Q: What does r2SCAN+U+rVV10 give for Tl2NiCl2F2 (C2/m, No. 12)?
A: The hole density of states mass is 3.3 m_e, the effective density of valence states at 300 K is 1.5e+20 per cm³ and the distance to the next valence band of its spin is 0.04 eV.

Q: What does DFT-r2SCAN give for β′-CuZn?
A: The mean Bader charge (Cu) is -0.17 e and the mean Bader charge (Zn) is 0.17 e.

Task: estimate the DFT-r2SCAN result for Pd9In2Sn (P4/mmm).
Answer: states at the Fermi level 0.67 per eV per atom

Task: estimate the DFT-r2SCAN result for the Al–vacancy complex (Al_Si–v_N) in sinoite (Si2N2O) (remark: Al_Si–v_N(+2) can rearrange into a lower defect; Al_Si–v_N can rearrange into a lower defect).
Answer: metastable transition level above valence band (+2/+1) 0.46 eV

Task: estimate the DFT-r2SCAN result for Zr2CSe (R-3m, No. 166).
Answer: mean Bader basin volume (Zr) 13.2 Å³, mean Bader basin volume (C) 15.5 Å³ and mean Bader basin volume (Se) 24.8 Å³

Task: estimate the DFT-r2SCAN result for Sc4MgRuGa2 (R-3m, No. 166).
Answer: mean Bader basin volume (Sc) 12.2 Å³, mean Bader basin volume (Mg) 8.9 Å³, mean Bader basin volume (Ru) 28.7 Å³ and mean Bader basin volume (Ga) 31.8 Å³

Task: estimate the BLYP result for NaGe3P3 (Pmc2_1, No. 26).
Answer: lattice constant a 3.739 Å, lattice constant b 8.580 Å and lattice constant c 11.026 Å
Measurements on it find a = 3.628, b = 8.407, c = 10.332 Å (93 K, diffraction, on the paper's own axes).

Q: What does DFT-r2SCAN give for KCd2Zn2P3 (R-3m, No. 166)?
A: The mean electron effective mass is 0.13 electron masses.

Task: estimate the DFT-r2SCAN result for HoScO3 (Pnma, No. 62).
Answer: formation energy -3.89 eV per atom

Task: estimate the DFT-r2SCAN result for Ni2CoGe (I4/mmm).
Answer: width of hyperbolic range 0.00 eV and mean interband ε2 from 800 to 2500 nm 54

Q: What does DFT-HSE06 give for ordered Mg0.5Cd0.5I2 (R-3m, No. 166)?
A: The theoretical least direct gap is 3.62 eV, the theoretical band gap with spin-orbit coupling is 2.98 eV and the theoretical least direct gap with spin-orbit coupling is 3.38 eV.

Q: What does PET-OMat-S (machine-learned potential) give for LaRu2P2 (I4/mmm, No. 139)?
A: The lowest optical phonon at the zone centre (negative if imaginary) is 80.66 cm⁻¹.